DFT results

At the DFT (r2SCAN) level, marcasite-type RuN2 shows an average imaginary part of the interband relative permittivity (800–2500 nm) of 32.

At the DFT (r2SCAN) level, monoclinic Hf3Zr2Sb2 (No. 12) shows a Drude plasma energy ħΩ_p of 2.75 eV, a root-mean-square Fermi velocity of 2.96 ×10⁵ m/s, a ρ0λ product of 20.9 ×10⁻¹⁶ Ω m², a lowest Drude plasma frequency of 2.48 eV, a ħω_p (max) of 3.12 eV and a resistivity–mean free path product along the best axis of 17.4 ×10⁻¹⁶ Ω m².

According to BLYP, BaMnO3 (P63mc) has a V/N of 14.6 Å³/atom. In the lab, BaMnO3 (P63/mmc) shows a volume of 13.03 Å³/atom (diffraction).

At the r2SCAN+rVV10 level, monoclinic Na3PaGe2Se6 (No. 12) shows an energy above the convex hull of 19 meV per atom, a cohesive energy of 3.96 eV/atom, a density ρ of 5.20 g/cm³ and a DFT+SOC formation energy of -1.085 eV/atom.

At the DFT (r2SCAN) level, orthorhombic Pd3Zn4 (No. 71) shows a V/N of 13.9 Å³/atom.

According to r2SCAN+rVV10, C7H6AgNO2 (Pna21) has a hole effective mass along the a axis of 1.0 m0, an effective mass of holes in the c direction of 3.0 m0 and a hole effective mass along the b axis of 19 m0.

According to hybrid DFT (HSE06), a nitrogen-for-oxygen substitution in a-La2O3 (site average at EF = Ev, μ values from the N2 and O2 molecules) (remark: this method failed its lab check; a learned potential made the glass) has a formation energy of the +1 charge state of 2.93 eV, a formation energy of the 0 charge state of 5.55 eV and a formation energy of the -1 charge state of 7.57 eV.

At the r2SCAN+rVV10 level, C18H15ClN2O2 (P-1) shows an energy above the convex hull of 215 meV per atom, a cohesive energy of 5.15 eV/atom and a density ρ of 1.50 g/cm³.